At the PET-MAD-S 1.6 (machine-learned potential) level, Al₅As₅Bi₂In₂ in R3m, no. 160 shows a bulk modulus of 57 GPa.
At the SevenNet-0 (machine-learned potential) level, AlInMg₄Pt₂ in P6̄m2, no. 187 shows a bulk modulus of 95 GPa.
According to r2SCAN, LiCuFeSnS4 in Pm has a bulk modulus of 42 GPa.
At the r²SCAN+U level, CrF₆Ti in P1̄, no. 2 shows a bulk modulus of 32 GPa.
According to r²SCAN+rVV10, GeSSe in I2₁2₁2₁, no. 24 has a bulk modulus of 25 GPa.
At the PBEsol level, CCr₂In in R3m, no. 160 shows a bulk modulus of 181 GPa.
At the r²SCAN+rVV10 level, C₈H₁₃NO₆ in P2₁, no. 4 shows a bulk modulus of 16 GPa.
At the r2SCAN level, AgLa in Cmcm, no. 63 shows a bulk modulus of 50 GPa. Experimentally, AgLa (Pm-3m) has a bulk modulus of 48.9 GPa (270 K, from measured elastic constants).
At the r²SCAN+rVV10 level, AlCuHg₂Se₄ in I4̄2m, no. 121 shows a bulk modulus of 62 GPa.
According to PBEsol, C₂NiSc in Amm2, no. 38 has a bulk modulus of 186 GPa.
According to r2SCAN, Co₃Ga₄Li in Pmmm, no. 47 has a bulk modulus of 127 GPa.
At the PET-MAD-S 1.6 (machine-learned potential) level, CsF₆Li₄Rb in Cmmm, no. 65 shows a bulk modulus of 50 GPa.
According to r2SCAN, Pr3TaO7 in Cmcm has a bulk modulus of 137 GPa.
According to r2SCAN, Al₄PdPt₃Sr₂ in P4̄m2, no. 115 has a bulk modulus of 102 GPa.
At the r2SCAN level, Ti5Bi2 in C2/m shows a bulk modulus of 106 GPa.
At the r²SCAN+U+rVV10 level, BiNiO₄ in I4₁md, no. 109 shows a bulk modulus of 153 GPa.